According to LAK, ZrSn2S4Se2 (No. 8) (uniaxially strained by +2.4% along [010], zero transverse strain) (remark: doubtful) has a reciprocal of the direction-averaged inverse hole effective mass of 0.517 m0.
At the PBEsol level, MgInGaTe4 (No. 82) shows a reciprocal of the direction-averaged inverse hole effective mass of 0.244 m0, a Hill-averaged shear modulus G_H of 15.13 GPa, a polycrystalline Young's modulus (Hill) of 38.40 GPa, a C11 of 39.67 GPa and a C12 of 21.54 GPa.
At the TM level, Cu2HgSiS3Se (No. 8) (remark: doubtful) shows a reciprocal of the direction-averaged inverse hole effective mass of 0.667 m0.
At the PBEsol level, 2H-CuAlO2 (remark: doubtful) shows a reciprocal of the direction-averaged inverse hole effective mass of 4.953 m0. As measured, CuAlO2 (delafossite 3R, R-3m) has a hole mass of 0.9 m_e (single crystal, in the basal plane, 300 K, ARPES).
At the HSE06+D3 level, Hf2SnS5Se (Cm) shows a reciprocal of the direction-averaged inverse hole effective mass of 0.487 m0 and a mixing energy relative to Hf3S5Se and Sn3S5Se in the Cm structure of 20.10 meV per atom.
According to PBEsol, Cu2AlGaCl8 (No. 5) (remark: doubtful) has a reciprocal of the direction-averaged inverse hole effective mass of 5.065 m0.
According to vdW-DF3-opt2, Pb2ClF5 (No. 107) has a reciprocal of the direction-averaged inverse hole effective mass of 0.902 m0.
At the PBEsol level, RbLaSe2 (No. 164) shows a reciprocal of the direction-averaged inverse hole effective mass of 0.619 m0, a Hill-averaged shear modulus G_H of 16.95 GPa, a polycrystalline Young's modulus (Hill) of 43.40 GPa, a C11 of 61.37 GPa and a C12 of 24.75 GPa.
At the HSEsol level, Pb3ZnSe3Te (No. 160) shows a reciprocal of the direction-averaged inverse hole effective mass of 0.302 m0.
According to r2SCAN+rVV10, WMo3S6Se2 (No. 44) (2 GPa) has a reciprocal of the direction-averaged inverse hole effective mass of 0.700 m0.
According to rVV10, GaPSe4 (No. 112) has a reciprocal of the direction-averaged inverse hole effective mass of 0.915 m0, a Hill-averaged shear modulus G_H of 8.18 GPa, a polycrystalline Young's modulus (Hill) of 21.48 GPa, a C11 of 52.83 GPa and a C12 of 2.81 GPa.
At the rev-vdW-DF2 level, WMoAs2Br2 (No. 156) (+2% (0001) biaxial strain) shows a reciprocal of the direction-averaged inverse hole effective mass of 4.689 m0, a strain-induced change in total energy of 8.658 meV per atom and an average in-plane stress (σ_xx + σ_yy)/2 (tensile > 0) of 3.398 GPa.
At the LDA level, CsClI6 (No. 166) (remark: doubtful: the gap is so narrow that the bands may be inverted) shows a reciprocal of the direction-averaged inverse hole effective mass of 1.116 m0.
According to TASK, Li2SrPbBi2 (No. 164) has a reciprocal of the direction-averaged inverse hole effective mass of 0.243 m0 and an optical transition energy (median) of 2.436 eV.
At the rVV10 level, C14H8S2 (No. 14) (8 GPa) (remark: doubtful: the cell isn't fully relaxed) shows a reciprocal of the direction-averaged inverse hole effective mass of 1.222 m0.
According to WC, a sheet of SnMgSSe (under an in-plane biaxial strain of +1.5%) has a reciprocal of the direction-averaged inverse hole effective mass of 1.314 m0, a strain-induced change in total energy of 4.631 meV per atom and a mean normal membrane stress (tension positive) of 1.333 N/m.
At the PBEsol level, Ba3Sr2CaO6 (No. 5) shows a reciprocal of the direction-averaged inverse hole effective mass of 2.154 m0 and a mixing energy relative to Sr5CaO6 and Ba5CaO6 in the C2/m structure of 14.45 meV per atom.
At the optB88-vdW level, Y3Al3In2N8 (No. 10) shows a reciprocal of the direction-averaged inverse hole effective mass of 0.673 m0.
According to r²SCAN, BaRuO4 (I41/amd) (remark: doubtful) has a reciprocal of the direction-averaged inverse hole effective mass of 4.510 m0.
At the vdW-DF3-opt2 level, Ge3Bi2Te6 (No. 166) (applied [1-100]–[0001] shear of +5.4%) (remark: doubtful) shows a reciprocal of the direction-averaged inverse hole effective mass of 0.166 m0.
At the LDA level, LuAlB2O6 (R-3) (remark: doubtful) shows a reciprocal of the direction-averaged inverse hole effective mass of 2.185 m0.
At the r2SCAN+rVV10 level, Sn2HfSiO8 (Cmmm) shows a reciprocal of the direction-averaged inverse hole effective mass of 1.817 m0.
At the LDA level, Cs2SnHgBr6 (No. 148) (remark: doubtful: the gap is so narrow that the bands may be inverted) shows a reciprocal of the direction-averaged inverse hole effective mass of 0.429 m0.
At the HSE06 level, CaBi2TiO6 (R3) (at 16 GPa) (remark: doubtful) shows a reciprocal of the direction-averaged inverse hole effective mass of 0.956 m0.